compound	space group	system	theory	result	experimental value
Ca3Au2In3	P-62m	-	r²SCAN	hull distance 47 meV per atom; atomization energy per atom 3.21 eV/atom; D(E_F) 0.42 per eV per atom; Sommerfeld constant without mass enhancement 7.92 mJ/(mol K²); density 7.03 g cm⁻³; DFT+SOC formation energy -0.683 eV/atom	-
AgGaTeS	Cc	-	r2SCAN+rVV10	vibrational entropy S_vib at T = 50 K 30.4 J/(mol K); vibrational entropy S_vib at T = 100 K 67.2 J/(mol K); vibrational entropy S_vib at T = 200 K 121.6 J/(mol K); vibrational entropy S_vib at T = 298 K 158.0 J/(mol K); vibrational entropy S_vib at T = 600 K 225.2 J/(mol K); vibrational entropy S_vib at T = 1000 K 276.0 J/(mol K)	-
SrPt4Bi	F-43m	-	r²SCAN	hull distance 101 meV per atom; atomization energy per atom 4.98 eV/atom; D(E_F) 0.78 per eV per atom; Sommerfeld constant without mass enhancement 11.10 mJ/(mol K²); density 15.33 g cm⁻³; DFT+SOC formation energy -0.454 eV/atom	-
NiPtAl₂	P4/mmm, No. 123	-	PBEsol+DMFT	electronic specific heat coefficient C_el/T 4.288 mJ/(mol K²)	-
ZrRhIr₂	P4/mmm, No. 123	-	r²SCAN	hull distance 0.0 meV per atom; atomization energy per atom 7.13 eV/atom; D(E_F) 0.66 per eV per atom; Sommerfeld constant without mass enhancement 6.24 mJ/(mol K²); density 15.63 g cm⁻³; DFT+SOC formation energy -0.781 eV/atom	-
TiIr	Cmmm	-1.5% biaxial strain in the (001) plane	PBEsol+DMFT	electronic specific heat coefficient C_el/T 3.898 mJ/(mol K²)	-
BeGeN₂	Pna2₁, No. 33	-	r2SCAN, harmonic	upper-to-lower edge frequency ratio of the lowest phonon band gap (r2SCAN, 1 if no gap) 1.24; zero-point energy (ZPE) calculated with r2SCAN 101.4 meV per atom; S_vib(298 K, r2SCAN) 40.8 J/(mol K)	-
Ga5AsSb4	I-4m2	-	PET-OMAD-S (machine-learned potential)	lowest zone-centre optic mode frequency (negative when imaginary) 44.33 1/cm; average linear CTE at room temperature 5.504 10⁻⁶/K; Grüneisen parameter at room temperature 0.580; constant-pressure heat capacity at room temperature 238.1 J/(mol K); standard entropy at 298.15 K 389.2 J/(mol K)	-
Ca₃Au₃Al	C2/m, No. 12	-	r²SCAN	hull distance 37 meV per atom; atomization energy per atom 3.65 eV/atom; D(E_F) 0.54 per eV per atom; Sommerfeld constant without mass enhancement 8.96 mJ/(mol K²); density 7.28 g cm⁻³; DFT+SOC formation energy -0.790 eV/atom	-
Ag₅NiBr₈	Immm, No. 71	-	r2SCAN+U+rVV10	hull distance 16 meV per atom; D(E_F) 0.39 per eV per atom; Sommerfeld constant without mass enhancement 12.9 mJ/(mol K²); density 5.87 g cm⁻³	-
Fe₂Co₅Pt₅	C2/m, No. 12	-	r²SCAN	hull distance 80 meV per atom; atomization energy per atom 5.27 eV/atom; D(E_F) 0.65 per eV per atom; Sommerfeld constant without mass enhancement 18.2 mJ/(mol K²); density 14.52 g cm⁻³; DFT+SOC formation energy -0.144 eV/atom	-
TiFeSb	F-43m	-	r²SCAN	mean atomic volume V_at (T = 300 K) 18.17 Å³/atom; density at room temperature 6.87 g cm⁻³; bulk modulus K_0 in the static approximation 101 GPa; bulk modulus at 0 K 99 GPa; bulk modulus at room temperature 96 GPa; isobaric heat capacity at room temperature 71.7 J/(mol K)	-
ThCr2Si2-type YIr₂Si₂	-	-	r²SCAN	hull distance 0.0 meV per atom; atomization energy per atom 6.72 eV/atom; D(E_F) 0.35 per eV per atom; Sommerfeld constant without mass enhancement 4.15 mJ/(mol K²); density 10.73 g cm⁻³; DFT+SOC formation energy -1.156 eV/atom	YIr2Si2 (P4/nmm): Sommerfeld coefficient 8 mJ/(mol K²) (from the heat capacity, on a polycrystal)
beta-tantalum oxynitride (TaON)	P2₁/c, No. 14	-	r2SCAN, quasi-harmonic to first order, at constant pressure, with the electrons' part, if any	heat capacity at constant pressure at room temperature (r2SCAN) 53.4 J/(mol K)	-
TiPd₈In₂	C2/m, No. 12	-	r²SCAN	hull distance 83 meV per atom; atomization energy per atom 4.35 eV/atom; D(E_F) 0.50 per eV per atom; Sommerfeld constant without mass enhancement 12.9 mJ/(mol K²); density 10.81 g cm⁻³	-
Nb₆CoRh	Pm3̄, No. 200	-	PBEsol+DMFT	electronic specific heat coefficient C_el/T 19.472 mJ/(mol K²)	-
SrCaAuAs	F4̄3m, No. 216	-	r²SCAN	lowest zone-centre optic mode frequency (negative when imaginary) 66.55 1/cm; average linear CTE at room temperature 18.74 10⁻⁶/K; Grüneisen parameter at room temperature 1.817; constant-pressure heat capacity at room temperature 100.36 J/(mol K); standard entropy at 298.15 K 182.24 J/(mol K)	-
CsRb₂ZnF₆	P2₁/c, No. 14	-	r²SCAN	hull distance 39 meV per atom; atomization energy per atom 3.47 eV/atom; D(E_F) 0.67 per eV per atom; Sommerfeld constant without mass enhancement 15.7 mJ/(mol K²); density 4.12 g cm⁻³	-
WMn₂Ga	P4/mmm, No. 123	-	PBEsol+DMFT	electronic specific heat coefficient C_el/T 13.592 mJ/(mol K²)	-
Nb₃VTe₈	R3̄m, No. 166	-	r2SCAN+rVV10	hull distance 43 meV per atom; atomization energy per atom 4.28 eV/atom; D(E_F) 0.32 per eV per atom; Sommerfeld constant without mass enhancement 9.1 mJ/(mol K²); density 6.77 g cm⁻³; DFT+SOC formation energy -0.500 eV/atom	-
Cu₂Ga₂Te₃Se	C2, No. 5	-	GGA-PBEsol	average linear CTE at room temperature 8.056 10⁻⁶/K; Grüneisen parameter at room temperature 0.917; constant-pressure heat capacity at room temperature 192.40 J/(mol K); standard entropy at 298.15 K 314.80 J/(mol K)	-
Ce6TaO12	R-3	-	r2SCAN+U	D(E_F) 0.94 per eV per atom; Sommerfeld constant without mass enhancement 42.0 mJ/(mol K²); density 6.95 g cm⁻³; density of states at the Fermi energy including spin-orbit interaction 0.94 per eV per atom	-
Sr₂Pt₃GaGe₄	P4̄m2, No. 115	-	r²SCAN	hull distance 25 meV per atom; atomization energy per atom 4.66 eV/atom; D(E_F) 0.37 per eV per atom; Sommerfeld constant without mass enhancement 8.8 mJ/(mol K²); density 9.35 g cm⁻³; DFT+SOC formation energy -0.742 eV/atom	-
YNiAl	Pbcm, No. 57	-	r²SCAN	hull distance 17 meV per atom; atomization energy per atom 4.70 eV/atom; D(E_F) 0.68 per eV per atom; Sommerfeld constant without mass enhancement 4.77 mJ/(mol K²); density 5.30 g cm⁻³	-
Ruddlesden–Popper KLaTiO₄	-	-	r²SCAN	vibrational entropy S_vib at T = 50 K 11.2 J/(mol K); vibrational entropy S_vib at T = 100 K 43.4 J/(mol K); vibrational entropy S_vib at T = 200 K 108.5 J/(mol K); vibrational entropy S_vib at T = 298 K 160.3 J/(mol K); vibrational entropy S_vib at T = 600 K 268.8 J/(mol K); vibrational entropy S_vib at T = 1000 K 354.2 J/(mol K)	-
ZrNb2Fe9	R-3m	-	r²SCAN	hull distance 31 meV per atom; atomization energy per atom 5.08 eV/atom; D(E_F) 0.65 per eV per atom; Sommerfeld constant without mass enhancement 18.4 mJ/(mol K²); density 7.92 g cm⁻³	-
L12 Pt₃Pd	-	using the Pt₃Ag cell parameters	PBEsol+DMFT	electronic specific heat coefficient C_el/T 18.640 mJ/(mol K²)	-
Sc6RhBi2	P-62m	-	r²SCAN	hull distance 10 meV per atom; atomization energy per atom 4.47 eV/atom; D(E_F) 0.58 per eV per atom; Sommerfeld constant without mass enhancement 12.33 mJ/(mol K²); density 6.27 g cm⁻³; DFT+SOC formation energy -0.657 eV/atom	-
Rb3Pu2Br8	C2/m	-	r2SCAN+U	hull distance 60 meV per atom; D(E_F) 0.75 per eV per atom; Sommerfeld constant without mass enhancement 23.0 mJ/(mol K²); density 3.98 g cm⁻³; density of states at the Fermi energy including spin-orbit interaction 0.74 per eV per atom	-
Ba2ZnSbN	P21/m	-	r2SCAN+rVV10	vibrational entropy S_vib at T = 50 K 31.5 J/(mol K); vibrational entropy S_vib at T = 100 K 82.0 J/(mol K); vibrational entropy S_vib at T = 200 K 151.5 J/(mol K); vibrational entropy S_vib at T = 298 K 197.0 J/(mol K); vibrational entropy S_vib at T = 600 K 281.0 J/(mol K); vibrational entropy S_vib at T = 1000 K 344.0 J/(mol K)	-
BaHfGe₂O₇	C2, No. 5	-	r²SCAN	vibrational entropy S_vib at T = 50 K 20 J/(mol K); vibrational entropy S_vib at T = 100 K 64 J/(mol K); vibrational entropy S_vib at T = 200 K 155 J/(mol K); vibrational entropy S_vib at T = 298 K 231 J/(mol K); vibrational entropy S_vib at T = 600 K 393 J/(mol K); vibrational entropy S_vib at T = 1000 K 526 J/(mol K)	-
LaSiBi	Cmcm	-	r2SCAN+rVV10	hull distance 132 meV per atom; atomization energy per atom 4.60 eV/atom; D(E_F) 0.37 per eV per atom; Sommerfeld constant without mass enhancement 2.61 mJ/(mol K²); density 7.49 g cm⁻³; DFT+SOC formation energy -0.746 eV/atom	-